DFT results

formula  symmetry  system  method  remark  volume [Å³/atom]  expt.
tetragonal Ta-Au-Al compound TaAu3Al2  P4/mmm  -  DFT (LDA)  -  15.9  -
orthorhombic lanthanum actinium gallium nitride La2AcGaN4  Cmcm  -  DFT-r2SCAN  -  17.3  -
W2GaC  R3m  +1.2% biaxial strain in the (0001) plane  DFT-HSE06  -  13.2  -
tetragonal scandium magnesium antimonide ScMg2Sb  P4/mmm  -  DFT-r2SCAN  -  21.7  -
orthorhombic Sr2Mn4SiGe3  Amm2  -  DFT-PBEsol  doubtful: it relaxed to a cell whose proportions differ from the given one's by over 8%  17.8  -
trigonal SiSn  P3m1  -  r2SCANh  -  27.0  -
trigonal Mg8SeTe7  P3m1  -  DFT-r2SCAN  -  32.8  -
Ba2Fe2Ti4O13  C2/m  -  r2SCAN+U  -  12.8  -
tetragonal strontium lanthanum aluminum oxide SrLa2AlO  P4/mmm  -  r2SCAN+rVV10  -  25.7  -
tetragonal yttrium tantalum germanide YTaGe  P4/nmm  -  DFT-PBEsol  -  20.5  -
tetragonal TaNbGeSi3  P4mm  -  HSEsol  -  14.6  -
TaWMn4  P-3m1  -  DFT-r2SCAN  -  13.8  -
orthorhombic calcium magnesium bismuth arsenide Ca2MgBiAs  Cmc21  -  DFT (LDA)  -  26.0  -
monoclinic Mg-Pd-Zn compound MgPdZn3  P21/m  -  DFT-r2SCAN  -  15.7  -
tetragonal Ca2CuFeO3S  P4/nmm  -  DFT-r2SCAN  -  13.5  -
La2Pt3Si5  Ibam  -  DFT-r2SCAN  -  18.1  -
EuRhF6  Fm-3m  -  DFT-r2SCAN  -  18.6  -
monoclinic CsThSe2F  P21/m  -  r2SCAN+rVV10  -  33.2  -
triclinic C8H5ClN4  P-1  at p = 4.5 GPa  r2SCAN+D3(BJ)-ATM  -  9.0  C8H5ClN4 (P-1) at ambient pressure: volume 11.48 Å³/atom (187 K, diffraction)
orthorhombic Si5Ge4Sn  Imm2  at p = 2 GPa  DFT-PBEsol  -  21.8  -
Li2PtO3  C2/m  -  TM  doubtful: the cell isn't fully relaxed  9.2  -
cubic EuF2  -  -  r2SCANh  -  16.4  volume 16.23 Å³/atom (diffraction)
orthorhombic CsCuClBr  Cmcm  -  DFT-PBEsol  -  29.0  -
BaMoF7  P21/c  -  r2SCAN+U  -  15.3  -
orthorhombic Si  Pbam  -  DFT-PBEsol  -  20.8  Si (Fd-3m): volume 20.02 Å³/atom (diffraction)
monoclinic calcium aluminum phosphide Ca3AlP3  P21/c  -  DFT-r2SCAN  -  23.3  -
orthorhombic La-Al compound LaAl  Cmcm  -  DFT-r2SCAN  -  26.6  -
orthorhombic TaGeW2Si2  Amm2  -  PET-OMAD-S (machine-learned potential)  -  14.9  -
tetragonal strontium rhodium iridium germanide SrRhIrGe2  I-4m2  -  DFT-PBEsol  -  18.6  -
monoclinic sodium indium zirconium selenide NaInZrSe3  P21/m  -  PET-OMat-S (machine-learned potential)  -  26.3  -
Y2Zn3Al  Fmmm  -  DFT-r2SCAN  -  20.4  -
wurtzite CdSe  -  -  PET-MAD-S 1.6 (machine-learned potential)  -  28.8  volume 28.05 Å³/atom (diffraction)